cubic Os$_4$Ho$_3$Si$_{13}$ in Pm-3n, cubic
functional: r2SCAN
interband ε2 (0.5 eV): 35
interband ε2 (0.75 eV): 26
interband ε2 (1 eV): 19
interband ε2 (1.25 eV): 15
interband ε2 (1.5 eV): 12
interband ε2 (2 eV): 19

monoclinic ZrHf$_2$S$_2$Se$_4$ in C2/m, monoclinic, -2% (001) biaxial strain
functional: PET-OMat-S+D3(BJ) (machine-learned potential)
energy relative to the unstrained cell: 4.929 meV/atom
mean in-plane stress, positive in tension: -1.748 GPa

2H-tantalum(IV) selenide, without spin polarization
functional: r²SCAN+rVV10
volume: 22.1 Å³/atom
expt.: TaSe2 (P63/mmc): volume = 21.58 Å³/atom (diffraction)

ScAs/InP(110) Schottky junction
functional: r²SCAN with HSE06 band edges
remark: this method failed a lab check: a barrier's change between two contacts on one III–V crystal; this method failed a lab check: a barrier's change between two nitrides or other such compounds on Si or Ge
electron barrier: 0.27 eV
hole barrier: 1.07 eV

monoclinic K$_3$RbCs$_2$Br$_6$ in C2/m, monoclinic
functional: r²SCAN+rVV10
energy above hull: 25 meV/atom
cohesive energy: 3.15 eV/atom
density: 3.31 g/cm³

hexagonal Zr$_5$Si$_3$N in P6$_3$/mcm, hexagonal, germanium substituting for silicon, 1 of 12 replaced
functional: LDA
remark: doubtful: it includes the strain energy of another functional's geometry
substitution energy: 0.02 eV

monoclinic Ag$_2$TeS$_3$(010) slab in Cc, monoclinic, top layer S, then Ag, from the bulk band edges
functional: r2SCAN
surface electron affinity: 4.49 eV

orthorhombic MoZnMgO$_4$ in Imma, orthorhombic
functional: r²SCAN+U
largest spin moment within a sphere: 1.06 μB
mean spin splitting in the top 1 eV of filled states: 0.039 eV
mean spin splitting in the bottom 1 eV of empty states: 0.002 eV
best other order less best altermagnet: 0.1 meV per magnetic atom

Mo$_3$Si(100) [Pm-3n] on top of Pt$_2$Ge(10-10) [P-62m]
functional: r²SCAN+rVV10
work of separation: 4.69 J/m²
shortest distance across: 2.39 Å
contact potential: -0.97 eV

orthorhombic AgLaBaSe$_3$ in Cmcm, orthorhombic, holes
functional: r²SCAN with spin–orbit coupling
Seebeck coefficient at 300 K (doping 1e+18 per cm³): 498 μV/K
Seebeck coefficient at 300 K (doping 1e+19 per cm³): 307 μV/K
Seebeck coefficient at 300 K (doping 1e+20 per cm³): 147 μV/K
Seebeck coefficient at 300 K (doping 1e+21 per cm³): 43 μV/K

trigonal Ti$_2$MnS$_6$ in P-3m1, trigonal
functional: Meep, on r²SCAN with the gap of HSE06
wire-grid extinction ratio at 365 nm: 16.0 dB
wire-grid transmittance at 365 nm: 69 %

monoclinic Co$_2$CdS$_3$ in Cc, monoclinic
functional: r2SCAN
magnetic moment: 0.00 μB/atom

rhombohedral VCaO$_2$(01-15) slab in R-3m, rhombohedral, top layer a half-occupied layer of O, then a half-occupied layer of V, a half-occupied layer of O and Ca, from the bulk band edges
functional: r²SCAN+U
surface ionization energy: 3.70 eV

monoclinic Ga$_2$InAlP$_3$As in Cm, monoclinic
functional: HSE06
lattice constant a: 7.947 Å
lattice constant b: 7.958 Å
lattice constant c: 6.881 Å
density: 4.190 g/cm³
mean distance to the nearest neighbour: 2.400 Å
β of the conventional cell: 125.1 °

BiAsO4 in Pbcn
functional: SevenNet-0 (machine-learned potential)
formation energy: -1.33 eV/atom
expt.: BiAsO4 (phase not stated): formation enthalpy = -795.21 kJ/mol (298.15 K)

monoclinic CsPN$_2$ in C2/c, monoclinic
functional: r2SCAN
field gradient Vzz (N): 4.68 ×10²¹ V/m²
field gradient's asymmetry (N): 0.41
quadrupole coupling size (N): 2.31 MHz
highest NQR line (N): 1.97 MHz

monoclinic Ba$_2$SiTe$_4$ in P2$_1$/m, monoclinic
functional: HSE06 with spin–orbit coupling
undoped Seebeck coefficient (best conducting, 900 K): 337 μV/K
undoped Seebeck coefficient (second, 900 K): -640 μV/K
undoped Seebeck coefficient (third, 900 K): 567 μV/K

tetragonal CuCrCaAs$_2$ in I-4m2, tetragonal
functional: r2SCAN
mean Bader basin volume (Ca): 14.7 Å³
mean Bader basin volume (Cr): 12.6 Å³
mean Bader basin volume (Cu): 14.2 Å³
mean Bader basin volume (As): 27.1 Å³

orthorhombic ZnPbO$_2$ in Pmn2$_1$, orthorhombic
functional: r²SCAN+rVV10
volume: 15.8 Å³/atom

tetragonal AlIn$_2$Sb$_3$ in I-4m2, tetragonal
functional: r²SCAN+rVV10
lattice thermal conductivity in its best direction at 300 K by the Boltzmann equation in r2SCAN: 13.58 W/(m K)

trigonal Pd$_2$ZnSe$_3$ in P-3m1, trigonal
functional: r2SCAN
formation energy: -0.37 eV/atom

monoclinic TeSe$_3$O$_9$ in Cc, monoclinic
functional: r2SCAN
highest polar longitudinal frequency: 960 cm-1

calcium monocarboaluminate (Ca$_4$Al$_2$(CO$_3$)(OH)$_{12}$·5H$_2$O)
functional: r²SCAN+rVV10 and r²SCAN
electron Frohlich coupling: 2.65
electron polaron binding: 196 meV
electron polaron mass: 0.95 m_e
hole Frohlich coupling: 23.7
mean longitudinal polar phonon: 71 meV

cubic trinickel silicide in Pm-3m, cubic
functional: r2SCAN
highest phonon energy: 44 meV

hexagonal In$_3$Ti$_4$ in P6$_3$/m, hexagonal
functional: r2SCAN
mean Bader charge (Ti): 0.64 e
mean Bader charge (In): -0.85 e

rhombohedral CuNiBaGe in R3m, rhombohedral
functional: r2SCAN
reflectance (450 nm): 34 %
reflectance (550 nm): 51 %
reflectance (633 nm): 51 %
reflectance (650 nm): 52 %

monoclinic CrTiZr$_2$Hf$_2$N$_6$ in C2, monoclinic
functional: r²SCAN+rVV10
remark: not the ground state
magnetic moment: 0.27 μB/atom

trigonal Al$_3$Cu$_2$ in P-3m1, trigonal, shear strain of +3.6% between the [11-20] and [0001] directions
functional: PBEsol
lowest optical phonon at the zone centre (negative if imaginary): 126.2 cm⁻¹

amorphous Hf-Ge-O (cation ratio Hf:Ge = 92:8)
functional: r2SCAN
remark: a learned potential made the glass
static dielectric constant: 18.167

monoclinic Mg$_2$Ba$_2$As$_2$O in C2/m, monoclinic, electrons
functional: r²SCAN with spin–orbit coupling
Seebeck coefficient at 300 K (doping 1e+18 per cm³): -386 μV/K
Seebeck coefficient at 300 K (doping 1e+19 per cm³): -197 μV/K
Seebeck coefficient at 300 K (doping 1e+20 per cm³): -61 μV/K

paralstonite barium calcium carbonate
functional: r2SCAN
bulk over shear modulus: 2.34
longitudinal sound speed: 5.29 km/s
transverse sound speed: 2.76 km/s
mean sound speed: 3.09 km/s
Debye temperature: 388 K
minimum lattice thermal conductivity: 1.1 W/(m K)

orthorhombic Fe$_5$SrAs$_3$ in Cmcm, orthorhombic
functional: r2SCAN
magnetic moment: 0.00 μB/atom